| Crystal | Symmetry | Method | Bulk modulus [GPa] | observed |
|---|---|---|---|---|
| Ti3MoPb2 | Cmmm, orthorhombic | hybrid DFT (HSE06) | 132 | - |
| Ti3Mn2Ga | P4/mmm, tetragonal | DFT (r2SCAN) | 166 | - |
| SrPt4Ag | F-43m, cubic | DFT (r2SCAN) | 153 | - |
| Rh4PtGa5 | P4/mmm, tetragonal | DFT (r2SCAN) | 205 | - |
| CaCrAs2 | R-3m, rhombohedral | DFT (r2SCAN) | 71 | - |
| TiNb3 | R-3m, rhombohedral | DFT (r2SCAN) | 155 | - |
| VFeRh2 | P4/mmm | DFT (r2SCAN) | 215 | - |
| Ni35IrTe24 | Pm, monoclinic | DFT (r2SCAN) | 78 | - |
| Mg6GeO8 | Fm-3m | DFT (r2SCAN) | 151 | - |
| Li2AsP | P21/c | DFT (r2SCAN) | 39 | - |
| Lu3Mg2N4 | R-3m, rhombohedral | DFT-PBEsol | 151 | - |
| Ti2Ag | I4/mmm | DFT (r2SCAN) | 121 | - |
| Ru2ZrSn | P4/mmm, tetragonal | DFT (r2SCAN) | 204 | - |
| Cd2Hg2Se3Te | Pm, monoclinic | DFT (LDA) | 53 | - |
| Dy2Au2Sn | P42/mnm | DFT (r2SCAN) | 88 | - |
| Sr4Rh2Zn3 | C2/m, monoclinic | DFT (r2SCAN) | 34 | - |
| Cd3TeS2 | Fdd2 | r²SCAN+rVV10 | 55 | - |
| hcp holmium | P6_3/mmc, hexagonal | DFT-PBE | 43 | bulk modulus = 40.2 GPa (CRC handbook value) |
| LaCu2O3 | Cmmm, orthorhombic | r²SCAN+U | 128 | - |
| BaCaSn6 | P-6m2, hexagonal | DFT (r2SCAN) | 35 | - |
| Rh2MnSb | I4/mmm | DFT (r2SCAN) | 183 | - |
| C40 NbSi2 | P6222 | DFT (r2SCAN) | 184 | bulk modulus = 191.5 GPa (single crystal, resonant ultrasound spectroscopy) |
| V3Cr | P4/mmm | DFT-PBEsol | 215 | - |
| nickel diselenide | Pa-3, cubic | DFT-PBEsol | 110 | - |
| Ca4PI5 | C2/m | r²SCAN+rVV10 | 24 | - |
| YW2Si2C | P4/mmm | SevenNet-l3i5 (machine-learned potential) | 172 | - |
| Na5WO4N | Cmc21 | DFT (r2SCAN) | 64 | - |
| GaGeO3 | P-31m | SevenNet-0 (machine-learned potential) | 106 | - |
| SrFeCoP2 | I-4m2 | hybrid DFT (HSE06) | 104 | - |
| MoCr3C2 | P-3m1, trigonal | DFT (r2SCAN) | 158 | - |
| Na3LiBi4Se8 | R-3m, rhombohedral | r²SCAN+rVV10 | 41 | - |
| AlGeS | R-3m, rhombohedral | r²SCAN+rVV10 | 42 | - |